Simulation summary

Task: estimate the rev-vdW-DF2 result for Cr2O3 (R-3c).
Answer: m_spin(Cr) 2.19 Bohr magnetons
In experiments on it, the ordered moment is 2.48 μB (for Cr, by spherical neutron polarimetry).

Task: estimate the hybrid DFT (HSE06) result for spinel CdCr2S4 (Fd-3m).
Answer: m_spin(Cr) 2.87 Bohr magnetons
In the lab, it shows an ordered moment of 3 μB (normal cubic spinel, single crystal, for Cr, 2 K, SQUID magnetometry).